Computed values

Zn4SeO3 (P-43m); PBEsol; cell volume per atom: 14 Å3/atom
NaTl₄ (P3̄m1); r²SCAN; cell volume per atom: 29 Å3/atom
Cs5VP2Cl2 (P42/m); r²SCAN; cell volume per atom: 43 Å3/atom
thiogallate-type Hg₂Se₄Sn; HSE06; cell volume per atom: 29 Å3/atom; vs measured: volume 27.55 Å³/atom (diffraction)
CdS₄SiSr (Ama2); r2SCAN+rVV10; cell volume per atom: 24 Å3/atom
MoSi (Pm3̄m); PBEsol; cell volume per atom: 14 Å3/atom
anti-CdCl2-type Cs₂O (R3̄m); r2SCAN+rVV10; cell volume per atom: 32 Å3/atom; vs measured: volume 33.10 Å³/atom (diffraction)
F₈MnSb (P1̄); r2SCAN+U+rVV10; cell volume per atom: 14 Å3/atom
Cs2Ge2Se5 (P-43m); r2SCAN+rVV10; cell volume per atom: 40 Å3/atom
NaNb3O8 (C2/c); r²SCAN; cell volume per atom: 12 Å3/atom; vs measured: NaNb3O8 (Pmmn): volume 14.05 Å³/atom (diffraction)
O3-NaCoO2 (R-3m), +1% biaxial strain in the (0001) plane; PET-OMAD-S (machine-learned potential); cell volume per atom: 9 Å3/atom
Au₂InLi₄Sn (I4̄2d); r²SCAN; cell volume per atom: 17 Å3/atom
Ge₃Hg₆S₁₁ (P1); r²SCAN; cell volume per atom: 25 Å3/atom
AlIrLiSc (F4̄3m); r²SCAN; cell volume per atom: 15 Å3/atom
Ta (Im3̄m); PET-OMAD-S (machine-learned potential); cell volume per atom: 18 Å3/atom; vs measured: volume 18.06 Å³/atom (diffraction)
CoKO₂ (R3̄m); r2SCAN+rVV10; cell volume per atom: 11 Å3/atom; vs measured: CoKO2 (P4/nmm): volume 14.36 Å³/atom (diffraction)
Al₈In₂P₅Sb₅ (Cm); PBE; cell volume per atom: 26 Å3/atom
BInPSb (R3m); PET-OMat-S (machine-learned potential); cell volume per atom: 22 Å3/atom
GeSbZr (P4/nmm); rev-vdW-DF2; cell volume per atom: 22 Å3/atom
Ba₃MoO₉Tc₂ (P4/mmm); r2SCAN+U; cell volume per atom: 13 Å3/atom
AlGeLi (F4̄3m); vdW-DF-cx; cell volume per atom: 18 Å3/atom; vs measured: volume 17.81 Å³/atom (293 K, diffraction)
Hg₂Nb₃Zr₃ (R3̄), periodic 2/2 multilayer; PBEsol; cell volume per atom: 19 Å3/atom
HNTi₂ (P3m1); r²SCAN; cell volume per atom: 10 Å3/atom
Cd₇HgS₆Te₂ (P3m1); PBE+D3(BJ); cell volume per atom: 27 Å3/atom
LiVN2 (R-3m); r²SCAN; cell volume per atom: 9 Å3/atom
BiNaSr (P6₃/mmc); r²SCAN; cell volume per atom: 34 Å3/atom
Mg₂Ru₂Sn (I4/mmm); r²SCAN; cell volume per atom: 17 Å3/atom
CdS₄Tl₂Zr (C2/c); r²SCAN; cell volume per atom: 24 Å3/atom
Al₄Sr (I4/mmm); PBEsol; cell volume per atom: 22 Å3/atom
anatase O₂Ti; PBEsol; cell volume per atom: 11 Å3/atom; vs measured: volume 11.37 Å³/atom (298 K, diffraction)
LiPt₂Ta (I4/mmm); r²SCAN; cell volume per atom: 15 Å3/atom
OsSi4As3P (P1); r²SCAN; cell volume per atom: 18 Å3/atom